Simulation summary

Calculations on Pb(NO3)F [No. 38] with r2SCAN+rVV10 yield a mean atomic volume of 13.8 A^3/atom.
Calculations on W2SSe3 [P3m1] with DFT-LDA yield a mean atomic volume of 18.8 A^3/atom.
With DFT (PBEsol), we obtain for rock-salt ScN [Fm-3m] (at 2 GPa) a mean atomic volume of 11.0 A^3/atom. When ScN (Fm-3m) at ambient pressure is measured, the volume is 10.94 Å³/atom (diffraction).
Calculations on Na6As [No. 166] with DFT (PBEsol) yield an enthalpy of formation of -0.14 eV per atom.